First-principles data

compound  symmetry  system  experimental value  functional  result
KMgPO4·6H2O  Pmn21  -  -  HSE  calculated smallest direct band-gap energy Eg,dir 6.65 eV; calculated Eg^SOC 6.62 eV
RbCuZrSe3  Cmcm  on the r2SCAN+rVV10 structure  band gap 0.95 eV (diffuse reflectance)  B3LYP  calculated smallest direct band-gap energy Eg,dir 1.39 eV
CsAuI6  P-1  -  -  r²SCAN+rVV10  calculated smallest direct band-gap energy Eg,dir 1.14 eV; calculated Eg^SOC 0.76 eV
orthorhombic MgLi2SiS4  Pmn21  -  -  HSE  calculated smallest direct band-gap energy Eg,dir 4.50 eV; density 2.00 g/cc; formation energy ΔEcp relative to the most competing phases -5 meV per atom